[vdW-DF-cx] LiHfIrSi (space group F-43m): atomic volume = 14.6 Å3/atom
[r2SCANh] corundum-type Rh2O3: atomic volume = 10.5 Å3/atom
[r²SCAN] rhombohedral Y3Pd4 (space group #148): atomic volume = 20.6 Å3/atom
[HSE06] tetragonal Ba3Ta4TcO15 (space group #127): atomic volume = 13.7 Å3/atom
[HSEsol] rhombohedral Cr2(SO4)3 (space group #148): atomic volume = 12.2 Å3/atom; vs experimental value: volume 12.30 Å³/atom (diffraction)
[r²SCAN] cubic MoCr4Al (space group #216): atomic volume = 12.7 Å3/atom
[r²SCAN] tetragonal ordered CaMg0.5Hg0.5As2 (space group #119): atomic volume = 22.7 Å3/atom
[r2SCAN+rVV10] cubic Li2PdH6 (space group #225): atomic volume = 8.1 Å3/atom
[r²SCAN] CaIrPtGe2 (space group I-4m2): atomic volume = 18.1 Å3/atom
[HSE06+D3] wurtzite CdS: atomic volume = 24.5 Å3/atom; vs experimental value: volume 25.12 Å³/atom (diffraction)
[r²SCAN] tetragonal Ca2Pd4ZnSn3 (space group #115): atomic volume = 21.5 Å3/atom
[r2SCAN+rVV10] rhombohedral NaLi2SbBr6 (space group #146): atomic volume = 27.0 Å3/atom
[MS2] trigonal HfZrN (space group #156): atomic volume = 15.7 Å3/atom
[r2SCAN+SOC] BaRh3Zn2 (space group P6/mmm): atomic volume = 18.1 Å3/atom
[r²SCAN] tetragonal Ti2RhAu (space group #139): atomic volume = 15.6 Å3/atom
[r²SCAN] trigonal Ti2CB (space group #164): atomic volume = 10.8 Å3/atom
[MACE-MPA-0 (machine-learned potential)] K2Ge2Se5 (space group P21/c): atomic volume = 34.1 Å3/atom; vs experimental value: volume 31.09 Å³/atom (100 K, diffraction)
[GGA-PBEsol] wurtzite-stannite Cu2CdGeS4, +1.6% uniaxial strain along [001]: atomic volume = 19.5 Å3/atom; vs experimental value: unstrained Cu2CdGeS4 (Pmn21): volume 19.85 Å³/atom (diffraction)
[r²SCAN] orthorhombic BaIrAl2 (space group #63): atomic volume = 24.0 Å3/atom
[r2SCAN+rVV10] MgZnPo2 (space group I-42d): atomic volume = 33.7 Å3/atom
[r2SCAN+rVV10] tetragonal Ra4GeTe2 (space group #122): atomic volume = 42.9 Å3/atom
[GGA-PBEsol] orthorhombic ordered CdS0.8Se0.2 (space group #44): atomic volume = 25.3 Å3/atom
[MACE-MPA-0 (machine-learned potential)] Ir2Si (space group Fm-3m): atomic volume = 15.1 Å3/atom
[r²SCAN] orthorhombic Hf4NiPt3 (space group #25): atomic volume = 18.1 Å3/atom
[MS-PBEl] tetragonal K2AuBr4 (space group #123): atomic volume = 38.0 Å3/atom
[r2SCAN+rVV10] Zn2AsI (space group I-42d): atomic volume = 26.8 Å3/atom
[r2SCAN+U] tetragonal Rb3CuF5 (space group #127): atomic volume = 19.0 Å3/atom
[r²SCAN] tetragonal CrRh5Pd2 (space group #139): atomic volume = 13.9 Å3/atom
[r²SCAN] trigonal ordered MgS0.5Te0.5 (space group #156), +2.25% biaxial strain in the (0001) plane: atomic volume = 28.4 Å3/atom
[r2SCAN+rVV10] rhombohedral ordered AlSb0.5As0.5 (space group #160): atomic volume = 25.9 Å3/atom
[r²SCAN] monoclinic CaSbF5 (space group #9): atomic volume = 16.6 Å3/atom
[r2SCAN+rVV10] Cd8Te7Se (space group F-43m): atomic volume = 33.8 Å3/atom